Computed values

crystal & symmetry & system & measured & theory & volume [Å³ per atom] \\
\hline
K2NbO3(OH) & Cm & - & - & PBEsol & 13 \\
TiPd2 & I4/mmm & - & - & r²SCAN & 15 \\
antifluorite lithium sulfide & Fm-3m & uniaxially strained by -1% along [111] & unstrained Li2S (Fm-3m): volume = 15.62 Å³/atom (diffraction) & PET-OMAD-S (machine-learned potential) & 15 \\
VW & Pm-3m & - & - & PET-OMAD-S (machine-learned potential) & 14 \\
Tl2Cd3Se4 & C2/c & - & - & r²SCAN+rVV10 & 27 \\
C15 LaRu2 & Fd-3m & - & volume = 19.49 Å³/atom (diffraction) & PBE & 19 \\
NaSrInO3 & C2/m & - & - & HSE06 & 14 \\
ScMg3 & Pm-3m & - & - & LDA & 22 \\
HoSbTe & P4/nmm & - & - & r²SCAN+rVV10 & 28 \\
cubic potassium niobate & - & - & KNbO3 (P4mm): volume = 12.98 Å³/atom (diffraction) & PBE & 13 \\
TaTiCo6 & P-6m2 & - & - & PBE & 12 \\
ordered Cs0.5Rb0.5PdCl3 & Fm-3m & - & - & r²SCAN+rVV10 & 24 \\
L12 ZrIr3 & - & -1.5% isotropic strain within the (001) plane & unstrained ZrIr3 (Pm-3m): volume = 15.29 Å³/atom (diffraction) & PBEsol & 15 \\
w-aluminum nitride & - & -2% isotropic strain within the (0001) plane & unstrained AlN (P63mc): volume = 10.43 Å³/atom (diffraction) & MEAM (force field) & 10 \\
marcasite-type ruthenium diarsenide & Pnnm & -1.5% isotropic strain within the (100) plane & unstrained RuAs2 (Pnnm): volume = 16.61 Å³/atom (diffraction) & PET-OMat-S (machine-learned potential) & 17 \\
ScGaS2 & R-3m & - & - & r²SCAN & 21 \\
SrLaIr & F-43m & - & - & PBE & 31 \\
ordered Na1.75Li0.25O & P-43m & - & - & PBEsol & 13 \\
LiEuBr3 & Pnma & - & - & r²SCAN & 27 \\
ordered Sc0.25Ga0.5Al0.25N & Cmmm & - & - & PET-OMAD-S (machine-learned potential) & 10 \\
YCoO3 & Pnma & - & - & r²SCAN+U & 10 \\
LiBaAs & P-6m2 & - & - & r²SCAN & 27 \\
Ti2Mn2H & Imma & - & - & r²SCAN & 12 \\
Co3NiH2 & P4/mmm & - & - & r²SCAN+rVV10 & 8 \\
Mn2Os2Al & I4/mmm & - & - & r²SCAN & 14 \\
NaAcPd2 & Fm-3m & - & - & r²SCAN & 24 \\
rock-salt lanthanum monosulfide & Fm-3m & - & volume = 24.24 Å³/atom (diffraction) & r²SCAN & 26 \\
Cs2GeTe2S & C2/m & - & - & r²SCAN+rVV10 & 40 \\
LuBi2O4Cl & P4/mmm & - & volume = 16.18 Å³/atom (diffraction) & LDA & 15 \\
ordered Si0.5Ge0.5 & P-3m1 & uniaxially strained by +1.2% along [0001] & - & GFN1-xTB (tight binding) & 23 \\
WMo2Te6 & R3m & - & - & optB88-vdW & 26 \\
Nb2SC MAX phase & - & - & - & PBEsol & 13 \\